First-principles data

Calculations on tetragonal MgS (magnesium sulfide) in P4/nmm, no. 129 with HSE06+D3 yield a V/N of 20.4 Å³/atom. As measured, MgS (Fm-3m) has a volume of 17.61 Å³/atom (diffraction).